Computed values

Task: estimate the r2SCAN result for Mg3AuGa3 (C2/m).
Answer: V/N 18.9 A^3/atom

Task: estimate the r2SCAN result for KNaTeBr4Cl2 (C2).
Answer: V/N 34.8 A^3/atom

Q: What does rSCAN give for TiAlGe (P-62m)?
A: The V/N is 15.8 A^3/atom.

Task: estimate the r2SCAN result for Sc2Pt2Al (Immm).
Answer: V/N 18.2 A^3/atom

Q: What does r2SCAN give for Zr2Mo2C3 (R-3m)?
A: The V/N is 12.7 A^3/atom.

Task: estimate the r2SCAN result for Au2ZrGa (Fm-3m).
Answer: V/N 18.1 A^3/atom

Q: What does SevenNet-0 (machine-learned potential) give for Ca2Pb4Te3Se3 (Pmmn) (2 + 2 superlattice)?
A: The V/N is 31.9 A^3/atom.

Task: estimate the r2SCAN result for LiMgCl3 (C2/m).
Answer: V/N 20.5 A^3/atom

Q: What does r²SCAN+rVV10 give for Ba3MnPaS6 (R-3c)?
A: The V/N is 26.2 A^3/atom.

Q: What does r2SCAN give for EuCdB5O10 (P21/c)?
A: The V/N is 9.6 A^3/atom.

Task: estimate the r2SCAN result for Ba8Rh2Ag (C2/m).
Answer: V/N 45.8 A^3/atom

Q: What does r2SCAN give for a substitutionally disordered alloy of Pd3Si0.25P0.75 (Pnma)?
A: The V/N is 14.6 A^3/atom.

Task: estimate the MACE-MPA-0 (machine-learned potential) result for Y3PdAg2 (P-3m1).
Answer: V/N 23.5 A^3/atom

Task: estimate the r2SCAN result for Magnéli phase V8O15.
Answer: V/N 9.9 A^3/atom
When V8O15 (P-1) is measured, the volume is 9.90 Å³/atom (diffraction).

Q: What does PET-OMat-S+D3(BJ) (machine-learned potential) give for Hf3Pt2NiGe3 (P3m1)?
A: The V/N is 18.2 A^3/atom.

Task: estimate the HSEsol result for FrCs3I4 (Cmmm).
Answer: V/N 56.9 A^3/atom